trigonal BaCsB₃O₆ in P321, No. 150 / r2SCAN meta-GGA / nearest neighbours (B–O): 1.32 Å / nearest neighbours (Ba–O): 2.71 Å / nearest neighbours (Cs–O): 3.09 Å
hexagonal AuTi₃N₂ in P6₃/mmc, No. 194 / MACE-MPA-0 (machine-learned potential) (remark: without LO-TO splitting) / top optical phonon: 505 cm-1
monoclinic Ga₂Co₂GeO₈ in C2/m, No. 12, temperature: 300 / HSE06 hybrid DFT / lattice thermal conductivity along c at 300 K by the Boltzmann equation in HSE06: 20.85 W/(m K)
trigonal UBaKCl₆ in P3̄1c, No. 163 / r²SCAN+U shifted to the HSE06 gap / refractive index at long wavelengths: 1.65 / electronic permittivity: 2.71 / refractive index at 589 nm: 1.68 / birefringence at long wavelengths: 0.038 / birefringence at 589 nm: 0.042 / Abbe number: 22
orthorhombic ordered In₀.₇₅Ga₀.₂₅As in Pmm2, No. 25 / DFT-LDA / volume: 26.2 Å³/atom
amorphous AlN on GaN / dielectric-dependent PBE0 (remark: a learned potential made the glass) / calculated insulator gap: 3.64 eV
rhombohedral CmCoH₆ in R3̄m, No. 166 / HSE06 hybrid DFT / calculated band gap: 1.78 eV
a-SiO₂/mostly crystalline HfO₂ interface with a 75/25 Yb/Mg mixed-oxide layer / r2SCAN meta-GGA (remark: a learned potential made the glass) / threshold shift: -0.277 V / added thickness: 2.196 Å / energy per cation from its crystalline oxide: 0.157 eV
Fr2CuCl5 in I4mm / r²SCAN+rVV10 / electron mass (in the ab plane): 5.3 m_e
cubic ordered Mg₀.₇₅Hg₀.₂₅Te in P4̄3m, No. 215, V_Te, under the most favorable growth conditions for the defect / r²SCAN+rVV10 with HSE06 band edges (remark: further charges may be stable) / formation energy with Fermi level at valence band top (charge +2): 0.49 eV / formation energy with Fermi level at valence band top (charge 0): 2.32 eV
trigonal SnZnCl₆ in P312, No. 149 / DFT (PBEsol) / lowest optical phonon at the zone centre (negative if imaginary): 49.02 cm⁻¹
orthorhombic TlBr, freestanding sheet, 4L / DFT-LDA / cleavage energy: 0.40 J/m2
tetragonal InPt₉Sc₂ in P4/mmm, No. 123 / r2SCAN meta-GGA / states at the Fermi level per eV per atom of its element (Sc 3d): 0.21 / states at the Fermi level per eV per atom of its element (Pt 5d): 0.81 / states at the Fermi level per eV per atom of its element (In 5s): 0.11 / states at the Fermi level per eV per atom of its element (In 5p): 0.11
Y2Zr3Rh2 in C2/m / r2SCAN meta-GGA / mean Bader charge (Y): 1.35 e / mean Bader charge (Zr): 0.67 e / mean Bader charge (Rh): -2.36 e
orthorhombic Pt₄Lu₅ in Pnma, No. 62 / r2SCAN meta-GGA / bulk modulus: 111 GPa
cubic Ga₆Pd₇Zr₄ in Im3̄m, No. 229 / r2SCAN meta-GGA / wavelength (dip in reflectance): 560 nm / reflectance (dip in reflectance): 44 %
triclinic MoLi₄O₅ in P1̄, No. 2 / r2SCAN meta-GGA / volume: 8.8 Å³/atom; vs measured: volume 8.91 Å³/atom (diffraction)
rhombohedral Bi₆Ag₃PtNi₂ in R3̄, No. 148 / DFT (PBEsol) / lowest optical phonon at the zone centre (negative if imaginary): 54.29 cm⁻¹
Ti₂AlN(101̄0)/ZrSe₃(001) / r²SCAN+rVV10 / shortest distance across: 2.43 Å / interface dipole: -0.85 eV
orthorhombic Ni₄La₃ in Immm, No. 71 / r2SCAN meta-GGA / permittivity at 633 nm (ε1): -4.4 / permittivity at 633 nm (ε2): 26
K2BaO2 in P-3m1 / r2SCAN meta-GGA / volume: 21.2 Å³/atom
SnBrF in P4/nmm / rev-vdW-DF2 / net moment: 0.00 μB/atom
orthorhombic Sn₃Ba₂Sb in Fmmm, No. 69 / r2SCAN meta-GGA / electrons per atom (filled shells, Ba 5p): 6.0 / band centre from the Fermi level (filled shells, Ba 5p): -14.13 eV / electrons per atom (filled shells, Sn 5s): 1.6 / band centre from the Fermi level (filled shells, Sn 5s): -7.03 eV / electrons per atom (filled shells, Sn 5p): 3.0 / band centre from the Fermi level (filled shells, Sn 5p): -2.40 eV
orthorhombic CuNi₃ in Pmmn, No. 59 / r2SCAN meta-GGA / states at the Fermi level: 0.86 per eV per atom
cubic AlTiAu₂ in Fm3̄m, No. 225 / r2SCAN meta-GGA (remark: metallic, and in good metals electrons carry most of the heat) / bulk over shear modulus: 6.09 / longitudinal sound speed: 4.02 km/s / transverse sound speed: 1.47 km/s / mean sound speed: 1.67 km/s / Debye temperature: 196 K / minimum lattice thermal conductivity: 0.60 W/(m K)
tetragonal Zn₂HgMgS₄ in I4̄2m, No. 121 / Boltzmann equation in r²SCAN / share of the lattice thermal conductivity that is tunnelling between modes at 300 K by the Boltzmann equation in r2SCAN: 3.43 % / ratio of the lattice thermal conductivity in r2SCAN at 300 K in the best direction to that in the worst: 1.5 / lattice thermal conductivity in r2SCAN at 300 K in the worst direction: 2.69 W/(m K) / mean width of the phonons, as a share of their frequency, in r2SCAN at 300 K: 1.8 % / mean lattice thermal conductivity at 300 K by the Boltzmann equation in r2SCAN: 3.54 W/(m K)
hexagonal Ni₂La₂GeSi in P6̄m2, No. 187 / r2SCAN meta-GGA / shear modulus: 30.3 GPa / Young's modulus: 82.1 GPa / Poisson ratio: 0.35 / density: 6.56 g/cm³ / hydrostatic bulk modulus: 93.1 GPa / universal anisotropy index: 0.23
NaLiSe in Pnma, holes / r²SCAN + spin-orbit coupling / Seebeck coefficient at 300 K (doping 1e+18 per cm³): 551 μV/K / Seebeck coefficient at 300 K (doping 1e+19 per cm³): 356 μV/K / Seebeck coefficient at 300 K (doping 1e+20 per cm³): 184 μV/K / Seebeck coefficient at 300 K (doping 1e+21 per cm³): 64 μV/K
LaPd4In2Ga in R-3m / r2SCAN meta-GGA / reflectance (450 nm): 41 % / reflectance (550 nm): 46 % / reflectance (633 nm): 65 % / reflectance (650 nm): 68 %
CsUSe2 in R-3m / r²SCAN+rVV10 / field gradient Vzz (Cs): -13.5 ×10²¹ V/m² / field gradient's asymmetry (Cs): 0.00 / quadrupole coupling size (Cs): 1.12 MHz / highest NQR line (Cs): 0.239 MHz / field gradient Vzz (Se): -0.24 ×10²¹ V/m² / field gradient's asymmetry (Se): 0.00
MgZnSeS in P3m1, Mg vacancy / HSE06 hybrid DFT / transition level above valence band (-1/-2): 1.55 eV / transition level below conduction band (-1/-2): 1.31 eV
orthorhombic SnSrO₃ in Cmcm, No. 63, V_Sn / r²SCAN with HSE06 band edges / unpaired electrons (charge -4): 0.00